DFT results

According to DFT-r2SCAN, AgSbF₄ (space group P4/mmm) has an energy at which optical absorption first reaches 10 per micrometre of 4.377 eV, an optical reflectivity at a wavelength of 589 nm of 9.977 %, an index of refraction at 589 nm of 1.923, an optical constant k at λ = 589 nm of 0.000, an index of refraction at 193 nm of 1.395 and an optical constant k at λ = 193 nm of 1.050. When YFeO3 (Pnma) is measured, the volume is 11.19 Å³/atom (diffraction). According to revTPSS, orthorhombic YFeO₃ (space group Pnma) has a volume per atom of 11 A^3/atom. At the r²SCAN+rVV10 level, the potassium sodium barium oxide K₄Na₁₄Ba₉O₁₈ (space group P3̄m1) shows a net magnetic moment μ of 0.0 Bohr magnetons per atom. According to DFT-PBEsol, a (0001) film of RhPd (about 9 Å thick ({0001} on the underlying hexagonal axes), with Li for the outermost Pd) has a nearest-neighbor distance averaged over all atoms of 2.566 Å, a vertical distance between the top and bottom atoms of 6.217 Å and a distance from a substituent to the closest unsubstituted atom of the slab of 2.566 Å. At the r²SCAN + SOC level, intermetallic CrPd₄CuGa₂ (space group P4/mmm) shows an orbital contribution to the Pd magnetic moment with spins oriented along the c axis of 0.006 Bohr magnetons, an orbital contribution to the Cu magnetic moment with spins oriented along the c axis of 0.003 Bohr magnetons, a Pd orbital magnetic moment (spin quantization axis along a) of 0.005 Bohr magnetons and a Cu orbital magnetic moment (spin quantization axis along a) of 0.004 Bohr magnetons. At the r²SCAN+rVV10 level, orthorhombic TaB(111) on trigonal CaMg₂Bi₂(101̄1) shows a minimum atom–atom distance between film and substrate of 2.23 Å. At the DFT-r2SCAN level, a (121) slab of zirconium tantalum germanide Zr₂Ta₃Ge₄ (space group Pnma) shows a surface energy of 1.8 J m⁻². According to DFT-r2SCAN, B on Si's site next to C on Si's site in 3C-SiC (space group F-43m) has an Eb (> 0 is attractive) for B_{Si}′ + C_{Si}× → (B_{Si}–C_{Si})′ of -0.04 eV.